DFT results

Experimentally, CdSiP2 (I-42d) has a refractive index of 3.11 (at 1064 nm, along c, quoted index for the pump beam) and a size of the birefringence of 0.051 (at 2066 nm, 300 K, negative birefringence (ne < no)). Within r2SCAN, cadmium silicon diphosphide [I-42d, tetragonal] is found to have an optical permittivity ε_opt of 9.61, an ionic permittivity of 2.52, a n of 3.10, a refractive index anisotropy (Δn) of 0.048, a below-gap reflectance of 0.262 and an electronic polarizability volume of 15.0 Å³ per formula unit. Within r2SCAN, Li2ZnSnS4 [Pc, monoclinic] is found to have an optical permittivity ε_opt of 4.64, an ionic permittivity of 2.73, a n of 2.15, a refractive index anisotropy (Δn) of 0.050, a below-gap reflectance of 0.134 and an electronic polarizability volume of 22.4 Å³ per formula unit.